crystal  symmetry  system  functional  remark  result  observed
Ni<sub>8</sub>Ta<sub>8</sub>GeSi<sub>7</sub>  Pm  -  DFT (r2SCAN)  -  formation energy -0.5 eV per atom  -
intermetallic WV<sub>2</sub>  Fd-3m  lattice parameters set to TaV<sub>2</sub> values  PW91  -  DOS within ~0.2 eV of E<sub>F</sub> 0.566 states/eV per atom  -
intermetallic Na<sub>4</sub>HgCd<sub>2</sub>Ga  P-4m2  spin-unpolarized  DFT (r2SCAN)  -  calculated density 5.38 g/cm^3; cohesion energy 1.36 eV per atom; electronic DOS g(E<sub>F</sub>) 0.34 per eV per atom  -
BaHgO2  R-3m  -  DFT-PBEsol  -  lattice parameter a 4.093 angstrom; lattice parameter c 19.31 angstrom; calculated density 6.576 g/cm^3; ⟨d<sub>NN</sub>⟩ 2.149 angstrom  a = 4.099, c = 19.355 Å (powder, diffraction)
CaMnO<sub>2</sub> (calcium manganese oxide)  C2/m  (001) in-plane biaxial strain of -0.8%  DFT-PBE  doubtful  directionally averaged hole effective mass (harmonic mean) 1.286 m_e  -
Ge<sub>3</sub>Si<sub>5</sub>  Pm  [100] axis strained uniaxially by -0.8%  DFT-PBE  doubtful: the gap is so narrow that the bands may be inverted  directionally averaged hole effective mass (harmonic mean) 0.173 m_e  -
Lu  P63/mmc  -  DFT (r2SCAN)  -  DOS within ~0.2 eV of E<sub>F</sub> 1.649 states/eV per atom; average band velocity magnitude at E<sub>F</sub> 3.071 10⁵ m/s; Voigt–Reuss–Hill shear modulus 30.37 GPa; aggregate Young's modulus Y (VRH) 74.90 GPa; elastic stiffness constant C<sub>11</sub> 92.81 GPa; elastic stiffness constant C<sub>12</sub> 32.97 GPa  shear modulus = 27.2 GPa (single crystal, Hill average of measured single-crystal constants), Young's modulus = 68.6 GPa, C11 = 86.23 GPa (single crystal, ultrasonic), C12 = 32 GPa (hcp, single crystal, 300 K)
NaCu<sub>2</sub>Si (sodium copper silicide)  R-3m  -  DFT (r2SCAN)  -  lowest principal resistivity ρ<sub>min</sub> at 300 K (phonon scattering only) 7.77 uOhm cm; maximum-to-minimum directional resistivity ratio 7.76; ρ<sub>ph</sub>(77 K) from Ziman's formula with r2SCAN 1.95 uOhm cm; r2SCAN phonon-limited TCR at 300 K 0.36 % per K; Drude relaxation time at 300 K (r2SCAN) 12.3 fs; intraband plasma energy at the r2SCAN level 6.02 eV  -
VReF<sub>6</sub> (vanadium rhenium fluoride)  R-3  -  r²SCAN+U  -  largest local moment 2.21 μB; volume magnetization μ<sub>0M</sub> 0.00 T; energy advantage of parallel spin alignment over the best alternative arrangement -64.8 meV per magnetic atom  -
niobium arsenide  P-6m2  -  r²SCAN+rVV10  -  magnetization M 0.0 μB per atom  -
mercury telluride  F-43m  -  Stillinger-Weber (force field)  -  cell volume per atom 34 Å³/atom  volume = 33.70 Å³/atom (diffraction)
low cristobalite (silica)  -  -  DFT-PBE  -  directionally averaged hole effective mass (harmonic mean) 1.753 m_e; Voigt–Reuss–Hill shear modulus 41.26 GPa; aggregate Young's modulus Y (VRH) 64.22 GPa; elastic stiffness constant C<sub>11</sub> 57.85 GPa; elastic stiffness constant C<sub>12</sub> 1.67 GPa; elastic stiffness constant C<sub>13</sub> -6.82 GPa  shear modulus = 39.1 GPa (low cristobalite), Young's modulus = 65 GPa (low cristobalite, 296 K), C11 = 59.4 GPa (single crystal, Brillouin scattering), C12 = 3.8 GPa (single crystal, Brillouin scattering), C13 = -4.4 GPa (Brillouin scattering)
NaLaTiO4  Ama2  -  hybrid DFT (HSE06)  -  theoretical E<sub>g</sub> (direct) 5.97 eV  -
intermetallic Ca<sub>2</sub>MgTl<sub>3</sub>  P-3m1  -  r²SCAN, from the optical spectrum  -  intraband plasma energy ħω_p 6.84 eV  -
KZn4As3  R-3m  -  DFT (r2SCAN)  -  cell volume per atom 22 Å³/atom  -
intermetallic ScCuZnAl  F-43m  -  DFT-PBEsol  -  ρ(300 K) for 8 nm × 8 nm wire 18.5 uOhm cm  -
RbMnFeS3  C2221  compare: mixture  DFT-PBEsol  -  band gap calculated with the PBEsol functional 0.00 eV  -
IrPtO<sub>4</sub> (iridium platinum oxide)  Cmmm  N<sub>O</sub> center (next to 1 Ir and 2 Pt), 1/16 substitution  DFT-PBEsol  -  energy of substitution 1.7 eV  -
Rb2Co2O5  Cmce  -  r²SCAN+U  -  calculated density 3.42 g/cm^3  -
CaPbS<sub>2</sub> (calcium lead sulfide)  R-3m  -  r²SCAN+rVV10  -  calculated density 5.24 g/cm^3; decomposition energy ΔE<sub>d</sub> (compound minus competing phases) 23 meV atom⁻¹; cohesion energy 4.42 eV per atom  -
4H-SiC, doped with 10^18 cm⁻³ Be, grown at 1700 °C with anion share 0.8  -  -  VASP (PBEsol with hybrid band edges)  -  compensating charge density (log10 of the value in cm⁻³) 16.69; log₁₀(solubility/cm⁻³) 17.70; supersaturation expressed as a chemical potential difference 0.0608 eV  -
In<sub>4</sub>NP<sub>2</sub>As  R3m  neutral P<sub>N</sub> center, periodic cell with 32 atoms  DFT-PBE  -  avg. 1NN radial relaxation around the defect (+ outward, − inward) 0.232 angstrom; maximum displacement of a host atom from its unrelaxed position 0.238 angstrom  -
PrIr2B2  Fddd, #70  without spin polarization  DFT-PBE  -  formation energy -0.7 eV per atom  -
Pd2CdGa  P4/mmm  -  anisotropic Eliashberg theory in PBEsol  -  T<sub>c</sub> obtained by solving the anisotropic Eliashberg equations 0.1 K  -